crystal & symmetry & functional & bulk modulus B [GPa] & experimental value \\
\hline
NaLiB4O7 & Fdd2 & r²SCAN & 67 & - \\
Rb2CoS2 & Ibam & r2SCAN+rVV10 & 29 & - \\
ordered LiIn1.75Al0.25GeSb & P2, no. 3 & r2SCAN+rVV10 & 49 & - \\
FO2RbS & P21/m, no. 11 & r²SCAN & 18 & - \\
KLiS & P4/nmm & r²SCAN & 31 & - \\
Cd2ScZn & F-43m, no. 216 & PET-OMat-S (machine-learned potential) & 64 & - \\
CrTaTe4 & C2/m, no. 12 & r2SCAN+rVV10 & 30 & - \\
Zr8Sn2C3N3 & P-3m1 & r²SCAN & 181 & - \\
Sc3Sn & Pm-3m & r²SCAN & 70 & - \\
orthorhombic AlO3Y & - & GGA-PBEsol & 203 & bulk modulus = 204 GPa (room-temperature measured value quoted from Poirier) \\
CaGaN & P4/nmm, no. 129 & r2SCAN+rVV10 & 87 & - \\
CuGe2PdSr & I-4m2, no. 119 & GGA-PBEsol & 86 & - \\
HgSe3Sn2 & I4/mmm, no. 139 & GGA-PBEsol & 59 & - \\
NaCl-type NdSb & - & r2SCAN+rVV10 & 62 & - \\
La5Cu4Zn & P4/mmm & r²SCAN & 55 & - \\
FePd & C2/m & r²SCAN & 173 & - \\